At the r²SCAN level, Cu(AsF6)F in Imma shows a cell volume per atom of 14.0 Å3/atom.
At the r²SCAN level, Sc5MgNi4 in P4/mmm shows a Drude plasma energy ħΩ_p of 5.07 eV, a Fermi velocity vF (rms) of 5.01 ×10⁵ m/s, a ρλ of 10.0 ×10⁻¹⁶ Ω m², an ωp,min of 4.71 eV, a maximum Drude plasma frequency of 5.24 eV and a ρ × λ (best axis) of 9.33 ×10⁻¹⁶ Ω m².
According to r2SCAN+rVV10, LuPd(100)/CaSb2O6(10-12) has a smallest cross-interface atomic separation of 2.09 Å and a dipole-induced potential shift at the interface of -0.480 eV.
According to r2SCAN+U, tetragonal MnV2O4 in I41/a has a manganese electric field gradient (Vzz) of 1.25 ×10²¹ V/m², an asymmetry parameter η of the Mn EFG tensor of 0.00, an unsigned quadrupole coupling constant (QCC) of Mn of 9.94 MHz, a highest nuclear quadrupole resonance frequency of manganese of 2.98 MHz, a vanadium electric field gradient (Vzz) of -7.75 ×10²¹ V/m² and an asymmetry parameter η of the V EFG tensor of 0.16.
At the GGA-PBEsol level, Hg6SeSTe4 in C2 shows a compression modulus of 25 GPa.
At the r²SCAN level, a-Si-Al-Y-O-N (cation ratio Si:Al:Y = 60:34:6, N/(N+O) = 0.33) (remark: a learned potential made the glass) shows a calculated gap with tail states of 3.720 eV.
According to HSE, a neutral Ge self-interstitial in ZrGe2Si3N8 in Cc (28-atom cell, from the pure elements) has a ΔEf of 3.72 eV.
According to HSE, GeBr4 (germanium tetrabromide) in P21/c has a calculated minimum vertical gap between the valence and conduction bands of 4.24 eV and a calculated band gap with SOC of 4.15 eV.
According to r²SCAN, ScHfGe in I4/mmm has a net spin moment of 0.00 μ_B/atom.
According to r²SCAN, Y2PtAu in P21/m has an unscreened free-electron (Drude) plasma energy of 4.00 eV, a lowest principal unscreened plasma frequency of 3.24 eV, a lowest-energy plasmon of 12.17 eV, a plasmonic FOM (−Re ε/Im ε) at 633 nm of 0.61, a solar absorptance of an opaque sample of 40 % and a luminous transmittance T_lum for a 10 nm thin film of 44 %.
At the r2SCAN+rVV10 level, YB4(100)/ZrSi2(021) shows a work of separation per unit area of 2.06 J/m2, a smallest cross-interface atomic separation of 2.04 Å and a junction contact potential of -1.18 eV.
At the PET-OMat-S (machine-learned potential) level, NbZn4 in R-3m shows an elastic stiffness constant C11 of 85.18 GPa, an elastic stiffness constant C12 of 119.1 GPa, an elastic stiffness constant C13 of 41.48 GPa, an elastic stiffness constant C33 of 169.9 GPa and an elastic stiffness constant C44 of 2.22 GPa.
At the r2SCANh level, LiBi3O6 in R3 shows a net spin moment of 0.00 μ_B/atom.
According to r²SCAN, B1 hafnium carbide has an elastic shear modulus of 195 GPa and a Young's modulus (Y) of 463 GPa. Experimentally, HfC (Fm-3m) has a shear modulus of 179 GPa (rock salt) and a Young's modulus of 464 GPa.
At the GGA-PBEsol level, FeRh5Pt4 (101) in P4/mmm (10.7 Å film) (remark: not the ground state) shows a net spin moment of 0.27 μ_B/atom.
According to HSE06+BSE, SO2 (sulphur dioxide) in P42/mbc has a binding energy Eb of the lowest-energy direct exciton of 1.966 eV, a lowest optically allowed excitonic transition energy of 4.354 eV and a n_BSE(589 nm) of 1.893. In experiments on SO2 (Aea2), the refractive index is 1.48 (film, at 670 nm, 85 K, two-angle laser interferometry).
At the revPBE0 level, Ba2Sc2O5 in P4/mmm shows a calculated bandgap of 3.80 eV.
According to r2SCAN+SOC, NaTaN2 in R-3m has a Seebeck coefficient Sa of the undoped material at 900 K of 209 μV/K and a Seebeck coefficient Sc of the undoped material at 900 K of -620 μV/K.
According to r2SCAN+rVV10, Ba2ZnGeO in P21/m has a per-atom electron population of the occupied Ba(5p) states of 5.9, a DOS-weighted average of E − E_VBM over occupied Ba 5p states of -13.64 eV, a per-atom electron population of the occupied Zn(3d) states of 9.9, a DOS-weighted average of E − E_VBM over occupied Zn 3d states of -7.25 eV, a per-atom electron population of the occupied Ge(4s) states of 1.7 and a DOS-weighted average of E − E_VBM over occupied Ge 4s states of -7.73 eV.
At the r2SCAN+rVV10 level, WTe3Se8 in R-3m (at 2 GPa) shows a lowest Γ-point phonon frequency excluding acoustic modes (imaginary reported as negative) of 51.05 cm⁻¹.
At the r²SCAN level, ScZrRuAg in P4mm shows a mean imaginary dielectric constant ε₂ due to interband transitions at wavelengths of 800 to 2500 nm of 23.
According to r²SCAN, Ba2Sr5Ca6 in Pbam has an E_f of 0.08 eV/atom.
According to r²SCAN, AgAuSb in F-43m has a calculated band gap with SOC of 0.00 eV.
At the r2SCAN+U level, ZnTiV(PO4)3 in Cc shows a saturation magnetic polarisation Js of 0.11 T.